The measured electron affinity of palladium is 0.56 eV.

Silver's electron affinity is 1.30 eV.

What is the electron affinity of cadmium? It is zero or negative, since the atom doesn't bind an extra electron.

What is the electron affinity of indium? It is 0.38 eV.

The measured electron affinity of tin is 1.11 eV.

The electron affinity of the antimony atom is 1.05 eV.

In the gas phase, tellurium has an electron affinity of 1.97 eV as a free atom.

What is the electron affinity of iodine? It is 3.06 eV.

The electron affinity of xenon is not positive, as its atom forms no stable anion.

In the gas phase, cesium has an electron affinity of 0.47 eV as a free atom.